At the r2SCAN meta-GGA level, Ti2GaN MAX phase shows a mean CLTE (1000 K) of 9.8 ×10⁻⁶ K⁻¹ and a mean CLTE (1300 K) of 10.0 ×10⁻⁶ K⁻¹.
At the r2SCAN shifted to the HSE06 gap level, InAlP2 (P-4m2) shows a refractive index for 589 nm light polarised normal to the c axis of 3.11 and a n (E ∥ c, λ = 589 nm) of 3.13. When InAlP2 (alloy, F-43m) is measured, the refractive index is 2.9251 (film, at 1735.21 nm, spectroscopic ellipsometry at 1.735 µm).
According to r2SCAN+rVV10, a-Si0.6P0.3Al0.1Ox (remark: a learned potential made the glass; this method failed its lab check; its conductivities tend to be low) has a vibrational thermal conductivity at 100 K in the Allen–Feldman model of 0.438 W/mK, a vibrational thermal conductivity at 150 K in the Allen–Feldman model of 0.597 W/mK, a vibrational thermal conductivity at 200 K in the Allen–Feldman model of 0.708 W/mK, a vibrational thermal conductivity at 250 K in the Allen–Feldman model of 0.789 W/mK, a vibrational thermal conductivity at 400 K in the Allen–Feldman model of 0.937 W/mK and a vibrational thermal conductivity at 500 K in the Allen–Feldman model of 0.991 W/mK.
According to r2SCAN + spin-orbit coupling, positive charge carriers (holes) in NbO2 (niobium dioxide) (P21/c) (remark: The undoped crystal's own electrons and holes change the coefficient by 10 μV/K or more up to 10¹⁸ per cm³ at 300 K, up to 10²⁰ at 600 K and up to 10²¹ at 900 K, and the second set's often at heavier doping and lower temperature too. Those values, of which some even have their sign reversed, hang on the gap, and on giving electrons and holes the same relaxation time. r2SCAN usually makes a gap too narrow. HSE06 gives these bands a gap of 0.99 eV) has a thermoelectric power at 900 K and a carrier density of 1e+18 cm⁻³ of -148 μV/K, a thermoelectric power at 900 K and a carrier density of 1e+19 cm⁻³ of -143 μV/K, a thermoelectric power at 900 K and a carrier density of 1e+20 cm⁻³ of -86 μV/K and a thermoelectric power at 900 K and a carrier density of 1e+21 cm⁻³ of 182 μV/K.
According to r2SCAN+U shifted to the HSE06 gap, Ni6OF11 (Amm2) has an E_onset (direct absorption, α = 1/μm) of 2.87 eV, a calculated E_onset − E_g of 0.31 eV, an E_onset (direct absorption, α = 10/μm) of 3.52 eV, an α at 589 nm (direct transitions only) of 0.00 per μm and an ideal solar conversion efficiency of a 0.5 micron thick PV cell without phonon-assisted absorption of 5.0 %.
According to r2SCAN meta-GGA, Sr2Ni4Si3 (I-4m2) has a spin polarisation near the Fermi level of -11.95 % and a maximum atom-resolved spin moment of 0.485 Bohr magnetons.
According to r2SCAN meta-GGA, Y3BeCrS7 (P63) has a C11 of 105 GPa, a C12 of 24.9 GPa, a C13 of 37.9 GPa, a C33 of 124 GPa and a C44 of 45.2 GPa.
According to r2SCAN meta-GGA, ordered W0.75Mo0.25 (P4/mmm) has a mean atoms-in-molecules (AIM) basin volume for W of 16.2 Å^3 and a mean atoms-in-molecules (AIM) basin volume for Mo of 14.8 Å^3.
At the DFT (PBEsol) level, Pt4NiAl2Ge3 (Amm2) (remark: without LO-TO splitting) shows a maximum zone-center phonon frequency (no LO-TO splitting) of 343 cm^-1.
At the r2SCAN meta-GGA level, PtAu2Ga6 (Immm) shows a N(E_F) of 0.38 per eV per atom.
At the r2SCAN+rVV10 level, W3MoTe2Se6 (P-6m2) shows a centroid of the W-projected phonon DOS of 162 cm^-1, a centroid of the Mo-projected phonon DOS of 217 cm^-1, a centroid of the Te-projected phonon DOS of 145 cm^-1 and a centroid of the Se-projected phonon DOS of 197 cm^-1.
According to r2SCAN meta-GGA, Sc2CuZn (P4/mmm) has a maximum ρλ over the transport axes of 11.6 ×10⁻¹⁶ Ω m².
According to r2SCAN meta-GGA, Fe2ZnAl (I4/mmm) (spins alternating (110) planes) has a cell volume per atom of 12.7 Å³ per atom.
At the r2SCAN+rVV10 level, ZnGa2Te3S (P1) shows a B_0 of 40 GPa.
According to r2SCAN meta-GGA, NiInNbS3 (Cmcm) has a NN Ni–S separation of 2.21 Å, a NN Nb–S separation of 2.51 Å and a NN In–S separation of 3.05 Å.
According to r2SCAN meta-GGA, SrLa2ZrO6 (R3) has an O c-axis RMS displacement at 298 K of 0.102 Å and an O RMS displacement ⊥ c at 298 K of 0.091 Å.
According to r2SCAN+rVV10 shifted to the HSE06 gap, C26H20N2O2S4 (P-1) has a long-wavelength index of refraction of 2.10, a high-frequency dielectric constant of 4.42, a refractive index at 589 nm of 2.69, a Δn (long-wavelength limit) of 0.748, a birefringence (λ = 589 nm) of 1.685 and an E_onset (direct absorption, α = 1/μm) of 1.48 eV.
At the r2SCAN meta-GGA level, Ti5Ru6As (Immm) shows a Ti 3d PDOS per atom integrated over occupied states of 2.8, an occupied Ti 3d band center relative to the Fermi level of -3.17 eV, a Ru 4d PDOS per atom integrated over occupied states of 7.4, an occupied Ru 4d band center relative to the Fermi level of -3.46 eV, an As 4s PDOS per atom integrated over occupied states of 1.5 and an occupied As 4s band center relative to the Fermi level of -13.33 eV.
At the r2SCAN meta-GGA level, VMo2B2 (Cmmm) shows an ε″ (interband, 3 eV) of 20 and an ε″ (interband, 5 eV) of 15.
According to r2SCAN meta-GGA, Y2Pd6Sn (P-3m1) has an Y 4d projected DOS at the Fermi level (states/eV per Y atom) of 0.37, a Pd 4d projected DOS at the Fermi level (states/eV per Pd atom) of 0.21, a Sn 5s projected DOS at the Fermi level (states/eV per Sn atom) of 0.070 and a Sn 5p projected DOS at the Fermi level (states/eV per Sn atom) of 0.69.
At the r2SCAN meta-GGA level, Sc3Zr3NiTe2 (P-62m) shows a Sc 3d projected DOS at the Fermi level (states/eV per Sc atom) of 0.84, a Zr 4d projected DOS at the Fermi level (states/eV per Zr atom) of 1.16, a Ni 3d projected DOS at the Fermi level (states/eV per Ni atom) of 0.38, a Te 5s projected DOS at the Fermi level (states/eV per Te atom) of 0.003 and a Te 5p projected DOS at the Fermi level (states/eV per Te atom) of 0.073.
According to r2SCAN meta-GGA, Ta4CoNi (P4/mcc) has a real part of the dielectric function at 633 nm of -1.7 and an ε_2 at 633 nm of 25.
At the r2SCAN meta-GGA level, La2Fe5Si4 (Fmmm) shows a N(E_F) of 0.29 per eV per atom.
According to HSE06 hybrid DFT, a Mg-on-Si antisite defect in Mg2SiO4 (magnesium orthosilicate) (P-3m1) has a (-1/-2) charge transition level above the VBM of 2.28 eV and a (-1/-2) charge transition level below the CBM of 4.39 eV.